DFT results

Calculations on Ca3MgIn2 (space group Cmmm, No. 65) with r2SCAN meta-GGA yield an interband ε2 (0.5 eV) of 32, an interband ε2 (0.75 eV) of 8.6, an interband ε2 (1 eV) of 10, an interband ε2 (1.25 eV) of 11, an interband ε2 (1.5 eV) of 12 and an interband ε2 (2 eV) of 15.
With HSE06+SOC, we obtain for Sr2Sb2O2S3 (space group C2/m, No. 12) a undoped Seebeck coefficient (900 K) of -40 μV/K.
Calculations on p-type carriers in Sr2BiSbO6 (space group C2/m, No. 12) with HSE06+SOC yield a highest power factor over relaxation time (300 K) of 15 ×10¹⁰ W/(m K² s), a highest power factor over relaxation time (600 K) of 33 ×10¹⁰ W/(m K² s) and a highest power factor over relaxation time (900 K) of 47 ×10¹⁰ W/(m K² s).
With r²SCAN+U+rVV10, we obtain for Cu5RhBr12 (space group C2/m, No. 12) a field gradient Vzz (Rh) of 3.67 ×10²¹ V/m² and a field gradient's asymmetry (Rh) of 0.36.
With r2SCAN meta-GGA, we obtain for Pd3Ag7 (space group C2/m, No. 12) an elastic constant (C11) of 190 GPa, an elastic constant (C12) of 106 GPa, an elastic constant (C13) of 79.8 GPa, an elastic constant (C22) of 154 GPa, an elastic constant (C23) of 112 GPa and an elastic constant (C33) of 184 GPa.
With r2SCAN meta-GGA, we obtain for RuNi3Al4 (space group Im-3m, No. 229) a volume of 12 Å³/atom.
Calculations on ZnNpF6 (space group Fm-3m, No. 225) with r²SCAN+U yield an other spins edge below the valence band top of 1.52 eV and an other spins edge above the conduction band bottom of 0.40 eV.
Calculations on K2Mn2(SO4)3 (space group P213) with r²SCAN+U yield a mean electron effective mass of 0.55 m_e.
When unstrained Cu2ZnGeS4 (stannite, I-42m) is measured, the band gap is 2.25 eV (300 K, direct). Calculations on stannite copper zinc germanium sulfide (space group I-42m, No. 121) (+0.8% [001] uniaxial strain) with DFT (PBEsol) yield a calculated smallest direct gap of 0.394 eV.
With r²SCAN+rVV10, we obtain for amorphous aluminum titanium scandium oxide (Al0.56Ti0.29Sc0.15O1.645) (remark: a learned potential made the glass) a density of 3.51 g/cm³.
With r2SCAN meta-GGA, we obtain for VRuGe (space group P-3m1) a site moments (Ru) of 0.04 μB.
With r²SCAN+SOC, we obtain for p-type carriers in BaTa6O16 (space group Amm2, No. 38) a Seebeck coefficient at 600 K (doping 1e+18 per cm³) of 704 μV/K, a Seebeck coefficient at 600 K (doping 1e+19 per cm³) of 506 μV/K, a Seebeck coefficient at 600 K (doping 1e+20 per cm³) of 308 μV/K and a Seebeck coefficient at 600 K (doping 1e+21 per cm³) of 122 μV/K.
With optPBE-vdW, we obtain for GdCoAl2 (space group Cmmm, No. 65) a calculated band gap of 0.0 eV.
In the lab, Pb0.6Sn0.4Te0.8Se0.2 (alloy, Fm-3m) shows a thermal conductivity of 0.47 W/(m K) (295 K, less the electrons' part). Calculations on Pb3Sn2SeTe4 (space group R3m, No. 160) with DFT (PBEsol) yield a lowest optical phonon at the zone centre (negative if imaginary) of 33.71 cm⁻¹, a mean lattice thermal conductivity at 300 K of 1.434 W/(m K), a lattice thermal conductivity across the c axis at 300 K of 1.411 W/(m K), a lattice thermal conductivity along the c axis at 300 K of 1.480 W/(m K) and a mean lattice thermal conductivity at 300 K with a single isotope of each element of 1.438 W/(m K).
Calculations on TiFeGe (space group Pnma, No. 62) with r2SCAN meta-GGA yield an elastic constant (C11) of 229 GPa, an elastic constant (C12) of 133 GPa, an elastic constant (C13) of 72.4 GPa, an elastic constant (C22) of 179 GPa, an elastic constant (C23) of 96.8 GPa and an elastic constant (C33) of 273 GPa.
With r2SCAN meta-GGA, we obtain for SrAu6Zn3 (space group P21/c, No. 14) a plasma frequency of 4.30 eV, a rms Fermi velocity of 6.87 ×10⁵ m/s, a resistivity times mean free path of 19.3 ×10⁻¹⁶ Ω m², a lowest plasma frequency of 4.08 eV, a highest plasma frequency of 4.44 eV and a resistivity times mean free path along best axis of 18.2 ×10⁻¹⁶ Ω m².
With r2SCAN meta-GGA, we obtain for YPtGa2 (space group Cmcm) an elastic constant (C44) of 66.5 GPa, an elastic constant (C55) of 90.1 GPa and an elastic constant (C66) of 51.2 GPa.
With r²SCAN+SOC, we obtain for ZnH2SBr2 (space group Cmc21, No. 36) a valence spin splitting of 18 meV and a conduction spin splitting of 0.00 meV.
With rev-vdW-DF2, we obtain for MoTa2Se3Te3 (space group P3m1, No. 156) a density of states within about 0.2 eV of the Fermi level of 0.547 states/eV per atom.
Calculations on C15 NpFe2 with r2SCAN meta-GGA yield a density of 12.3 g/cm³.
With r2SCAN meta-GGA, we obtain for W2Ga5 (space group P4/mbm, No. 127) a vibrational free energy (50 K) of 28 meV/atom, a vibrational free energy (100 K) of 23 meV/atom, a vibrational free energy (200 K) of 3 meV/atom, a vibrational free energy (298 K) of -29 meV/atom, a vibrational free energy (600 K) of -169 meV/atom and a vibrational free energy (1000 K) of -415 meV/atom.
With r2SCAN meta-GGA, we obtain for Sr3P3N7 (space group P2/c, No. 13) (at T = 600 K) a cubic forces at classical thermal displacements percent of harmonic of 18, a four phonon percent of heat carrying phonons scattering of 13 and a tunnelling percent of conductivity of 17.
With r²SCAN+SOC, we obtain for Y2OTe2 (space group C2/m, No. 12) a valence spin splitting of 0.00 meV, a valence spin splitting coefficient α of 0.00 eV Å, a conduction spin splitting of 0.00 meV and a conduction spin splitting coefficient α of 0.00 eV Å.
Calculations on PbInClF2 (space group P21/m, No. 11) with r²SCAN+rVV10 yield an electron density of states mass of 2.7 m_e, an effective density of conduction states at 300 K of 1.1e+20 per cm³, a distance to the next conduction band of 0.00 eV, a hole mass of 1.7 m_e, a hole density of states mass of 4.4 m_e and an effective density of valence states at 300 K of 2.3e+20 per cm³.
Calculations on K2MnSnCl6 (space group P-1, No. 2) with r²SCAN+U+rVV10 shifted to the HSE06 gap yield a refractive index at 589 nm (at 24° from b) of 1.92, a refractive index at 589 nm (at 12° from a) of 1.93 and a refractive index at 589 nm (at 53° from c) of 1.95.
With HSE06+D3, we obtain for TlBi7O8Cl8 (space group P4mm, No. 99) a volume of 18 Å³/atom.
With r²SCAN+U, we obtain for CrNb2O6 (space group C2/c, No. 15) an elastic constant (C11) of 192 GPa, an elastic constant (C12) of 54.2 GPa, an elastic constant (C13) of 108 GPa, an elastic constant (C22) of 146 GPa, an elastic constant (C23) of 83.7 GPa and an elastic constant (C33) of 257 GPa.
Calculations on Sr3ScIn12 (space group P4/mmm, No. 123) with r2SCAN meta-GGA yield a states at the Fermi level of 0.43 per eV per atom.
With r²SCAN+rVV10 shifted to the HSE06 gap, we obtain for CuAu2F8 (space group P-1) an onset of direct absorption at 1 per μm of 3.66 eV, a calculated onset above band gap of 0.08 eV, an onset of direct absorption at 10 per μm of 4.57 eV, a direct absorption at 589 nm of 0.00 per μm and an efficiency of an ideal solar cell 0.5 μm thick by direct absorption of 0.7 %.
With r2SCAN meta-GGA, we obtain for Sc3ZnGa3Ge2 (space group P-62m, No. 189) a unscreened plasma energy of free electrons of 3.05 eV, a least unscreened plasma energy over polarisations of 2.95 eV, a lowest plasmon of 15.24 eV, a sunlight absorbed by an opaque piece of 42 %, a daylight through a 10 nm film of 17 % and a width of hyperbolic range of 0.00 eV.
With PET-MAD-S 1.6 (machine-learned potential), we obtain for CsNa2P (space group R-3m, No. 166) a shear modulus (Hill average) of 9.96 GPa, a Young's modulus (Hill average) of 24.48 GPa, an elastic constant C11 of 53.67 GPa, an elastic constant C12 of 9.59 GPa, an elastic constant C13 of 0.63 GPa and an elastic constant C33 of 22.01 GPa.
With r2SCAN meta-GGA, we obtain for Ba3Sr3AuIn2 (space group P-62m, No. 189) a states at Fermi level with spin-orbit coupling of 0.62 per eV per atom.